DFT results

monoclinic C6H5FN2O (P2_1/c) by r2SCAN+rVV10 => mean atomic volume 9.7 Å³ per atom; vs measured: volume 10.53 Å³/atom (293 K, diffraction)